Simulation summary

Within DFT-r2SCAN, CsVF6 (cesium hexafluorovanadate(V)) (R-3, no. 148) is found to have a mean refractive index change per unit pressure of 39.92 10⁻³ per GPa, a highest AO figure of merit for longitudinal acoustic waves of 36.45 10⁻¹⁵ s³/kg and a highest value of the Brillouin figure n⁷p²/(ρv) of 283.9 10⁻⁹ m² s/kg.
NaGaTe2 (R3m) was studied in DFT-r2SCAN, where its density equals 4.50 g/cm³, its energy of cohesion equals 2.65 eV/atom and its DOS at E_F equals 0.192 per eV per atom.
ordered Ta0.5Nb0.5N (C2/m, no. 12) was studied in DFT-PBE, where its mean density of states in a window of roughly ±0.2 eV centred on E_F equals 0.350 states/eV per atom.
Within DFT-PBEsol, Nb4Fe4SbAs3 (P-43m) is found to have a bulk modulus B of 201 GPa.
Within r2SCAN, for the best-conducting or the mean polarisation, NaHg (Pm-3m) is found to have a first plasmon energy E_p (best-conducting or mean polarisation) of 2.74 eV.
TlNO3 (thallium mononitrate) (Pnma, no. 62) was studied in r2SCAN+rVV10, where its density equals 5.60 g/cm³, its ΔE vs. competing phases equals 22 meV atom⁻¹ and its energy of cohesion equals 3.76 eV/atom. Measurements on TlNO3 (orthorhombic, Pnma) find a density of 5.55 g/cm³.
CuFe2O4 (cupric ferrite) (Cm, no. 8) was studied in DFT-r2SCAN, where its net magnetization equals 0.80 T, its modulus of the electron spin polarization P(E_F) equals 95 % and its energy change from FM to the most stable non-FM ordering equals -168 meV per magnetic atom. Experiment gives CuFe2O4 (I41/amd) a saturation magnetisation of 0.17 T (298 K, slow-cooled).
UO3 (uranic oxide) (Cmmm, no. 65) was studied in r2SCAN+rVV10, where its density equals 6.18 g/cm³, its ΔE vs. competing phases equals 103 meV atom⁻¹ and its energy of cohesion equals 6.78 eV/atom. In experiments on UO3 (α, orthorhombic), the density is 8.4 g/cm³.
H3O7UV (P2_1/c, no. 14) was studied in derived from perturbation theory for the dielectric response (r2SCAN), where its largest principal refractive index equals 2.08 and its maximum principal value of the vanadium Born effective charge tensor equals 5.74 e.
BLu3Tl (Pm-3m, no. 221) was studied in DFT-r2SCAN, where its density equals 10.55 g/cm³, its energy of cohesion equals 4.60 eV/atom and its DOS at E_F equals 0.755 per eV per atom.
Within PET-OMat, quasi-harmonic to first order (on a structure that the potential relaxed and DFT didn't), BeSi2As2 (I41/amd) is found to have a mean linear thermal expansivity at room temperature calculated with a machine-learned force field (MLFF) of 4.0 ppm/K, a linear thermal expansivity α averaged over 300–1000 K with a machine-learned force field of 5.2 ppm/K, a mean Grüneisen constant at room temperature using a machine-learned force field of 0.51, an α_a(300 K) from a machine-learned interatomic potential of 2.7 ppm/K, an α_b (300 K, MLIP) of 2.7 ppm/K and an axial thermal expansivity (1/c)(dc/dT) at room temperature from an ML potential of 6.4 ppm/K.
ordered Mg0.5Zn0.5O (P3m1, no. 156) (+1.6% uniaxial deformation along [0001], cell otherwise fixed) was studied in DFT-PBE, where its static ε_r equals 8.
Within DFT-r2SCAN, BiF6Lu (P-6m2, no. 187) is found to have a density of 8.62 g/cm³, a ΔE vs. competing phases of 88 meV atom⁻¹ and an energy of cohesion of 4.90 eV/atom.
O6SrThY2 (P3m1, no. 156) was studied in DFT-r2SCAN, where its formation energy from the elements equals -3.7 eV/atom.
Li3Sb (trilithium antimonide) (Fm-3m, no. 225) ([110] axis strained uniaxially by +0.8%) was studied in DFT-PBEsol, where its volume per atom equals 17 A^3/atom. Experiment gives unstrained Li3Sb (Fm-3m) a volume of 17.75 Å³/atom (diffraction).
Within DFT-PBE, L12 FeNi3 (Pm-3m, no. 221) is found to have a degree of current spin polarization (negative when minority-spin dominated) of 66 % and a difference in squared plasma frequency (majority spin minus minority spin) of 23.6 eV².